First-principles data

| compound | space group | system | functional | remark | result | expt. |
|---|---|---|---|---|---|---|
| tetragonal Nb2Ru5SiB2 | P4/mbm, No. 127 | - | r²SCAN | - | mean atomic volume 12.5 Å³/atom | - |
| tetragonal CaCoSi | P4/nmm, No. 129 | - | r2SCAN+rVV10 | - | net magnetization 0.00 Bohr magnetons per atom | - |
| orthorhombic Pt2GeSi | Pmc2_1, No. 26 | - | r²SCAN | - | R(450 nm) 51 %; R(550 nm) 45 %; R(633 nm) 45 %; R(650 nm) 45 % | - |
| monoclinic CaIrO4(11-1) | P2_1, No. 4 | terminated by half a plane of O over O, O, O and Ca and, on the other side, terminated by half a plane of O over O, O and O | r²SCAN | - | average surface energy 0.82 J m⁻²; azimuthally averaged mean surface stress (tensile > 0) 0.9 N/m | - |
| cubic Ba4GeP4 | P-43n, No. 218 | at 600 K | r2SCAN+rVV10 | - | phonon thermal conductivity (κph) 1.3 W/(m K); κ_lat without phonon-isotope scattering 1.3 W/(m K); lattice thermal conductivity including grain-boundary scattering (100 nm grains) 0.89 W/(m K); lattice thermal diffusivity (D_lat) 0.97 mm²/s; isochoric volumetric heat capacity 1.31 MJ/(m³ K); specific-heat-weighted anharmonic phonon linewidth in percent of frequency 5.5 | - |
| rhombohedral Er4Sb3Se(01-15) | R-3m, No. 166 | - | r2SCAN+rVV10 | - | surface energy γ 0.92 J m⁻² | - |
| rhombohedral CaEuAsCl | R3m, No. 160 | - | r2SCAN+rVV10 | - | formation energy -1.95 eV per atom | - |
| NiTiMoO6 | P42nm | - | r2SCAN+U | - | mean atomic volume 10.6 Å³/atom | - |
| cubic LiAlGe | F-43m, No. 216 | - | r²SCAN | - | E above hull 0.0 meV/atom; crystal binding energy relative to isolated atoms 3.37 eV per atom; crystallographic density Dx 3.33 g/cm³ | - |
| AgIn3P2Se2 | P-4m2 | Se vacancy, in the growth that favours it most | r2SCAN+rVV10 with HSE06 band edges | further charges may be stable | E_f(q = +2, EF = E_VBM) 1.53 eV; E_f(q = +1, EF = E_VBM) 1.95 eV; E_f(q = 0, EF = E_VBM) 1.82 eV; E_f(q = -2, EF = E_VBM) 3.40 eV | - |
| Ti4Ta2Nb2W | P-1 | - | r²SCAN | - | plasma frequency 4.01 eV; RMS Fermi velocity 2.81 ×10⁵ m/s; product of electrical resistivity ρ and carrier mean free path λ 9.32 ×10⁻¹⁶ Ω m²; plasma frequency along the direction where it is lowest 3.79 eV; plasma frequency along the direction where it is highest 4.34 eV; product of resistivity and electron mean free path along the most favourable axis 8.05 ×10⁻¹⁶ Ω m² | - |
| tetragonal Sr2Ir4GeSb3 | P-4m2, No. 115 | - | r²SCAN | - | principal component of the electric field gradient at the strontium site 1.86 ×10²¹ V/m²; EFG asymmetry parameter η at the Sr site 0.19; magnitude of the Sr quadrupole coupling constant 13.7 MHz; Sr NQR frequency ν_NQR (highest line) 2.28 MHz; principal component of the electric field gradient at the germanium site -6.97 ×10²¹ V/m²; EFG asymmetry parameter η at the Ge site 0.00 | - |
| ZnP2 | Pna21 | - | r²SCAN | - | calculated direct band gap 2.037 eV | ZnP2 (P43212): smallest direct gap = 2.46 eV (at an unstated temperature) |
| orthorhombic Ba3Pt2Ga9 | Immm, No. 71 | - | r²SCAN | - | volume-normalised absorption cross-section of a small spherical particle in water over 400–700 nm 17 μm²/μm³; volume-normalised absorption cross-section of a small spherical particle in water over 700–1350 nm 5.0 μm²/μm³ | - |
| orthorhombic AgC2N3 | Pnma, No. 62 | at 6 GPa | rMGGAC | - | calculated band gap Eg 3.47 eV | - |
| monoclinic Ni4Au2Sn7(001) | C2/m, No. 12 | 8.2 Å film | r²SCAN | - | calculated band gap Eg 0.00 eV | - |
| orthorhombic MoNi6Sb | Pmm2, No. 25 | - | r²SCAN | - | hyperbolic window width 0.00 eV; interband ε2 averaged over 800–2500 nm 48 | - |
| β-Ga2O3/β-AlGaO3 on β-Al0.25Ga1.75O3(001) | - | - | a dielectric-dependent hybrid+SOC | this method failed a lab check: barrier for holes | ΔEv (first layer relative to the second layer) 0.137 eV | - |
| tetragonal La2YIr4Ge3 | P-4m2, No. 115 | - | r²SCAN | - | DOS(EF) (with SOC) 0.49 per eV per atom | - |
| fischesserite Ag3AuSe2 | - | Sr substitutional on Ag | DD-RSH-CAM | - | (0/+) thermodynamic transition level above the valence band edge 0.94 eV; (0/+) thermodynamic transition level below the conduction band edge 0.00 eV | - |
| MgSc3Au2 | P4/mmm | - | HSE | - | calculated band gap Eg 0.00 eV | - |
| LaCo6Si4 | P-6m2 | - | r²SCAN | - | principal component of the electric field gradient at the lanthanum site -4.14 ×10²¹ V/m²; EFG asymmetry parameter η at the La site 0.00; magnitude of the La quadrupole coupling constant 20.6 MHz; La NQR frequency ν_NQR (highest line) 4.42 MHz | - |
| tetragonal CaNiRhSi2 | I-4m2, No. 119 | - | r²SCAN | - | stiffness matrix element C11 196 GPa; stiffness matrix element C12 71.1 GPa; stiffness matrix element C13 92.7 GPa; stiffness matrix element C33 188 GPa; stiffness matrix element C44 82.0 GPa; stiffness matrix element C66 58.4 GPa | - |
| monoclinic La6Ag2N | P2_1/c, No. 14 | - | r²SCAN | - | plasma frequency 1.77 eV; RMS Fermi velocity 2.01 ×10⁵ m/s; product of electrical resistivity ρ and carrier mean free path λ 34.0 ×10⁻¹⁶ Ω m²; plasma frequency along the direction where it is lowest 1.56 eV; plasma frequency along the direction where it is highest 1.98 eV; product of resistivity and electron mean free path along the most favourable axis 27.6 ×10⁻¹⁶ Ω m² | - |